DFT results

Crystal; Symmetry; Method; Constant-volume heat capacity at 50 K [J/(mol K)]; Constant-volume heat capacity at 100 K [J/(mol K)]; Constant-volume heat capacity at 200 K [J/(mol K)]; Constant-volume heat capacity at 298 K [J/(mol K)]; Constant-volume heat capacity at 600 K [J/(mol K)]; Constant-volume heat capacity at 1000 K [J/(mol K)]; experimental value
orthorhombic SrCa₂Te₃; Immm; r2SCAN+rVV10; 69.0; 117.6; 140.4; 145.2; 148.8; 149.4; -
Cu2ZnSnS4; I-42m; r2SCAN; 56.0; 110.4; 164.0; 181.6; 195.2; 197.6; Cu2ZnSnS4 (I-4): heat capacity 190 J/(mol K) (polycrystal, 295 K, relaxation calorimetry)
orthorhombic MnAl₂O₄; Imma; r2SCAN+U; 7.0; 32.9; 88.9; 122.5; 158.2; 168.7; MnAl2O4 (Fd-3m): heat capacity 124.63 J/(mol K) (298 K)
cubic TiMnCoSi; F4̄3m; r2SCAN; 4.8; 31.2; 70.4; 84.8; 95.6; 98.4; -